G0W0 from r2SCAN gives monoclinic SrAl₂O₄ (start: r²SCAN) a least direct gap by G0W0 from r2SCAN of 7.41 eV and an excess of the least direct gap over the band gap by G0W0 from r2SCAN of 0.09 eV. In experiments on it, the optical gap is 6.5 eV (onset of fundamental absorption in VUV spectra).

G0W0 from r2SCAN predicts that RuTeS (P2₁3) (start: r²SCAN) has a least direct gap by G0W0 from r2SCAN of 1.06 eV and an excess of the least direct gap over the band gap by G0W0 from r2SCAN of 0.31 eV.